Calculated properties

compound	space group	case	functional	remark	result	measured
KCu2NbSe4	Pm	-	HSE06+SOC	-	calculated maximum bandgap in the neighbourhood of the Fermi energy 2.498 eV; calculated highest occupied to lowest unoccupied eigenvalue gap 2.498 eV	-
Al2MnWO8	Cmmm	Ga_Al, 1 out of 4	HISS	-	calculated maximum bandgap in the neighbourhood of the Fermi energy 2.615 eV; calculated highest occupied to lowest unoccupied eigenvalue gap 2.615 eV; cell spin magnetic moment 6 Bohr magnetons; maximum local spin moment 2.774 Bohr magnetons	-
Ga4P3As	P2221	neutral P_As, simulation box of 32 atoms	hybrid DFT (HSE06)	-	calculated maximum bandgap in the neighbourhood of the Fermi energy 2.142 eV; calculated highest occupied to lowest unoccupied eigenvalue gap 2.142 eV	GaP0.75As0.25 (alloy, F-43m): band gap = 2.12 eV (300 K, indirect, single-crystal epitaxial film, optical measurement)
Cs6OTe2	P-3	Sb substituting for Te, 1 in 6	hybrid DFT (HSE06)	doubtful	calculated maximum bandgap in the neighbourhood of the Fermi energy 1.011 eV; cell spin magnetic moment 1 Bohr magnetons	-
Sc4GaN5	I4/mmm	-	DFT (r2SCAN)	-	calculated maximum bandgap in the neighbourhood of the Fermi energy 0.543 eV; calculated highest occupied to lowest unoccupied eigenvalue gap 0.543 eV	-
wurtzite-stannite MgCu2SiS4	-	Ti_Cu, 1 out of 8	hybrid DFT (HSE06)	-	calculated maximum bandgap in the neighbourhood of the Fermi energy 1.400 eV; calculated highest occupied to lowest unoccupied eigenvalue gap 0.589 eV; cell spin magnetic moment 3 Bohr magnetons; maximum local spin moment 1.787 Bohr magnetons	undoped MgCu2SiS4 (Pmn21): band gap = 3.2 eV (powder, UV/Vis/NIR diffuse reflectance)
aluminum nitride	F-43m	Hf_Al, dopant: Hf, 3.7%	hybrid DFT (HSE06)	-	calculated maximum bandgap in the neighbourhood of the Fermi energy 4.327 eV; calculated highest occupied to lowest unoccupied eigenvalue gap 0.000 eV	undoped AlN (zincblende, F-43m): band gap = 5.34 eV
MgCd2Zn3Se6	Cm	-	DFT (PBEsol)	-	calculated maximum bandgap in the neighbourhood of the Fermi energy 1.041 eV; calculated highest occupied to lowest unoccupied eigenvalue gap 1.041 eV	-
CuAsF5	C2/c	S substituting for F (next to 1 As), 1 in 20	rVV10	not the ground state	calculated maximum bandgap in the neighbourhood of the Fermi energy 2.425 eV; calculated highest occupied to lowest unoccupied eigenvalue gap 0.377 eV	-
InGa5Al2As8	R3m	Pb_Al (site 1 of 2), 1 out of 6	hybrid DFT (HSE06)	doubtful	calculated maximum bandgap in the neighbourhood of the Fermi energy 0.397 eV; cell spin magnetic moment 1 Bohr magnetons	-
Sn2Ge5Se2Te5	Cm	neutral V_Te (site 1 of 5), simulation box of 42 atoms	CAM-B3LYP+SOC	-	calculated maximum bandgap in the neighbourhood of the Fermi energy 2.631 eV; calculated highest occupied to lowest unoccupied eigenvalue gap 2.631 eV	-
SrGa2B2O7	R32	Al substituting for B, 1 in 8	DFT (r2SCAN)	-	calculated maximum bandgap in the neighbourhood of the Fermi energy 4.334 eV; calculated highest occupied to lowest unoccupied eigenvalue gap 4.334 eV	-
RbZn2BO3Cl2	R32	Ge_B, 1 out of 4	WC	-	calculated maximum bandgap in the neighbourhood of the Fermi energy 1.908 eV; calculated highest occupied to lowest unoccupied eigenvalue gap 0.762 eV	undoped RbZn2BO3Cl2 (R32): optical gap = 6.25 eV (UV absorption edge)
orthorhombic yttrium indium oxide	-	Sb_In, 1 out of 8	DFT (r2SCAN)	-	calculated maximum bandgap in the neighbourhood of the Fermi energy 1.956 eV; calculated highest occupied to lowest unoccupied eigenvalue gap 1.956 eV	undoped YInO3 (P63cm): band gap = 3.8 eV (powder, diffuse reflectance edge)
Sr2CrNbO6	C2/m	-	GW (G0W0 from r2SCAN)	not the ground state	calculated maximum bandgap in the neighbourhood of the Fermi energy 2.603 eV; calculated highest occupied to lowest unoccupied eigenvalue gap 2.603 eV	Sr2CrNbO6 (Fm-3m): band gap = 2.36 eV (diffuse reflectance)
wolframite-type ScTaO4	P2/c	Ir substituting for Sc, 1 in 8	hybrid DFT (HSE06)	-	calculated maximum bandgap in the neighbourhood of the Fermi energy 3.510 eV; calculated highest occupied to lowest unoccupied eigenvalue gap 3.510 eV	-
RbNaMg2P2	P4mm	-	hybrid DFT (HSE06)	-	calculated maximum bandgap in the neighbourhood of the Fermi energy 1.913 eV; calculated highest occupied to lowest unoccupied eigenvalue gap 1.913 eV	-
copper(I) tetracyanoborate	P-43m	Nb_Cu, 1 out of 4	DD-RSH-CAM	-	calculated maximum bandgap in the neighbourhood of the Fermi energy 3.490 eV; calculated highest occupied to lowest unoccupied eigenvalue gap 2.987 eV	-
hexagonal gallium(II) telluride	-	Rh_Te, 1 out of 16	r2SCAN+D3(BJ)	-	calculated maximum bandgap in the neighbourhood of the Fermi energy 0.520 eV; calculated highest occupied to lowest unoccupied eigenvalue gap 0.000 eV	GaTe (P63/mmc): smallest direct gap = 1.45 eV (film, optical transmission)
RbK2Cu3As2	R-3m	neutral As vacancy, 32-atom cell	DD-r2SCANH	-	calculated maximum bandgap in the neighbourhood of the Fermi energy 1.172 eV; cell spin magnetic moment 1 Bohr magnetons; maximum local spin moment 0.036 Bohr magnetons	-
chalcopyrite zinc tin arsenide	I-42d	-	HSE12s	-	calculated maximum bandgap in the neighbourhood of the Fermi energy 0.842 eV; calculated highest occupied to lowest unoccupied eigenvalue gap 0.842 eV	band gap = 0.73 eV (chalcopyrite, 300 K)
HfZrSn2S8	I-4m2	-	DD-r2SCANH	-	calculated maximum bandgap in the neighbourhood of the Fermi energy 1.975 eV; calculated highest occupied to lowest unoccupied eigenvalue gap 1.975 eV	-
InMn2GaO6	R3	Cl_O (3-fold site), 1 out of 24	PBE0-1/3	-	calculated maximum bandgap in the neighbourhood of the Fermi energy 2.872 eV; calculated highest occupied to lowest unoccupied eigenvalue gap 2.872 eV; cell spin magnetic moment 33 Bohr magnetons; maximum local spin moment 4.366 Bohr magnetons	-
AgCuAsO4	I-4	Pb substituting for Ag, 1 in 4	hybrid DFT (HSE06)	doubtful: it relaxed to a cell whose proportions differ from the given one's by over 8%	calculated maximum bandgap in the neighbourhood of the Fermi energy 1.973 eV; calculated highest occupied to lowest unoccupied eigenvalue gap 0.045 eV; cell spin magnetic moment 3 Bohr magnetons; maximum local spin moment 0.784 Bohr magnetons	-
M-fergusonite lutetium niobate	-	As_O (4-fold site), 1 out of 16	HISS	-	calculated maximum bandgap in the neighbourhood of the Fermi energy 2.134 eV; calculated highest occupied to lowest unoccupied eigenvalue gap 2.134 eV; cell spin magnetic moment 1 Bohr magnetons; maximum local spin moment 0.429 Bohr magnetons	-
Lu3Au3Sb4	I-43d	-	hybrid DFT (HSE06)	-	calculated maximum bandgap in the neighbourhood of the Fermi energy 0.997 eV; calculated highest occupied to lowest unoccupied eigenvalue gap 0.997 eV	-